Computed values

formula	space group	case	method	remark	result	experimental value
Ag4Br3Cl	Pm-3m	-	DFT-PBEsol	-	Voigt–Reuss–Hill shear modulus 9.91 GPa; E_Hill 28.00 GPa; highest phonon frequency at q = 0 for the cell used in the calculation 145.5 1/cm; alloy formation enthalpy from the Fm-3m parent compounds AgCl and AgBr 4.234 meV per atom; ν_VRH 0.413; isotropic aggregate VP 3.175 km/s	-
lithium beryllium oxide Li4BeO3	C2221	-	DFT-PBE	-	atomic volume 8.0 Å^3/atom	-
calcium yttrium sulfide Ca2Y2S5	C2/m	-	DFT-PBE	-	D_calc 3.04 g/cm3; energy relative to competing phases 3 meV per atom; atomization energy per atom 5.20 eV per atom	-
SrPbTi2O6	P4/mmm	-1% biaxial strain in the (001) plane	DFT-PBE	doubtful	hole effective mass (harmonic mean over directions) 1.468 m_0	-
aluminum antimonide AlSb	-	-	PBEsol on HSE06 bands with spin–orbit coupling	-	orientation-averaged electron mobility at room temperature 344.1 cm²/(V s); 300 K hole mobility μp, avg. over crystal directions 462.6 cm²/(V s)	electron mobility 200 cm²/(V s) (295 K, Hall mobility), hole mobility 420 cm²/(V s) (cubic, 300 K)
α-HIO3	-	-	DFT-HSE06	-	calculated minimum direct band gap 4.60 eV	-
MnAlB	Cmcm	-	DFT-PBE	-	largest atomic magnetic moment 1.34 Bohr magnetons; magnetization 0.00 T; spin polarization ratio at the Fermi energy (absolute value) 0.0 %; ferromagnetic stabilization energy relative to the lowest competing magnetic order -13 meV per magnetic atom	-
LiIO3	Pna21	-	DFT-r2SCAN	-	D_calc 4.24 g/cm3; energy relative to competing phases -64 meV per atom; atomization energy per atom 3.27 eV per atom	LiIO3 (P63): density 4.49 g/cm³
Rb2TeI4Cl2	I4/mmm	gap: HSE06, wavelength: 589, thickness: 500	DFT-r2SCAN	-	calculated Kane energy at the minimum direct band gap 1.90 eV	-
ThCr2Si2-type BaRu2As2	-	-	DFT-PBEsol	-	intrinsic (phonon-limited) resistivity along the easy transport direction at room temperature 24.74 micro-ohm cm; ratio of the largest to the smallest principal resistivity 1.20; phonon-limited electrical resistivity at 77 K from the Ziman formula 4.53 micro-ohm cm; relative temperature coefficient of the electron-phonon resistivity, d(ln ρ)/dT, at room temperature 0.36 % per K; electron momentum relaxation time at room temperature (Drude model) 20.5 fs; Drude plasma frequency ωp from PBEsol 3.02 eV	-
cesium lead chloride Cs2PbCl6	Fm-3m	biaxial ε∥ = +1.2%, (001) plane	DFT-PBEsol	-	atomic volume 31.8 Å^3/atom	unstrained Cs2PbCl6 (Fm-3m): volume 31.57 Å³/atom (diffraction)
Rh-Pt-Ru-Al compound RhPtRuAl3	P4mm	-	DFT-PBEsol	-	D_calc 9.863 g/cm3; mean nearest-neighbour (NN) spacing 2.562 Å; cell length a 3.025 Å; lattice constant c 8.830 Å; average nearest-neighbor distance at the 8-coordinate Ru site 2.549 Å	-
Rb3Na2Y5O10	C2/m	-	DFT-HSE06	-	calculated VBM–CBM gap 5.23 eV	-
lithium niobium sulfide Li3NbS4	I-42m	-	DFT-r2SCAN	-	E_form -1.34 eV per atom	-
Li2TiWO6	R3	-	DFT-HSE06	-	calculated VBM–CBM gap 4.47 eV	-
strontium tin sulfide SrSnS2	P21/c	-	r2SCAN+rVV10	-	atomic volume 26.0 Å^3/atom	-
zirconium oxide Zr15O2	P-3	-	DFT-r2SCAN	-	energy relative to competing phases 49 meV per atom; D(EF) 1.03 per eV per atom	-
Ba3SrI4F4	P4mm	-	DFT-r2SCAN	-	D_calc 5.20 g/cm3; atomization energy per atom 4.54 eV per atom	-
tungsten boride W2B7	P63/mmc	-	DFT-r2SCAN	-	D_calc 9.66 g/cm3; energy relative to competing phases 23 meV per atom; atomization energy per atom 6.84 eV per atom; D(EF) 0.17 per eV per atom	-
Nb-Co-Pt compound NbCo4Pt5	Pmmm	-	DFT-r2SCAN	-	D_calc 15.53 g/cm3; energy relative to competing phases 56 meV per atom; atomization energy per atom 5.68 eV per atom; D(EF) 0.47 per eV per atom	-
tetragonal Pt2Si	-	-	DFT-r2SCAN	-	ab-plane electron-phonon resistivity at room temperature 4.660 micro-ohm cm; phonon-limited electrical resistivity ρc at room temperature 3.552 micro-ohm cm; electron-phonon coupling constant λ 0.267; mean free path le of conduction electrons at room temperature 35.83 nm	Pt2Si (I4/mmm): resistivity 35.2 μΩ cm (film, 295 K, four-point probe)
SnGeS2	Pmn21	-	r2SCAN+rVV10	-	atomic volume 22.7 Å^3/atom	-
Li-Cu-Ga compound Li6Cu3Ga	P-6m2	-	DFT-PBE	-	calculated VBM–CBM gap 0.00 eV	-
WC-type MoN	-	-	SevenNet-0 (machine-learned potential)	-	E_form -0.42 eV per atom	MoN (phase not stated): formation enthalpy -70 kJ/mol